Simulation summary

S4 Ti3 [P6_3/m] | r2SCAN | shear modulus: 55.1 GPa | Young's modulus: 134 GPa | Poisson ratio: 0.22 | density: 3.40 g/cm³ | hydrostatic bulk modulus: 78.9 GPa | universal anisotropy index: 0.18 [measured: S4 Ti3 (phase not stated): density 3.75 g/cm³]
Cu2 Ga1 Mn1 Se4 [Fmm2] | HSE06 | largest spin moment on one atom: 4.315 μB
Ge1 Na2 O3 [Cmc2_1] | PBEsol | bulk modulus: 56 GPa
alpha-La2S3 | rVV10 | lattice constant a: 7.668 Å | lattice constant b: 4.182 Å | lattice constant c: 15.993 Å [measured: a = 7.66, b = 4.22, c = 15.95 Å (diffraction, on the paper's own axes)]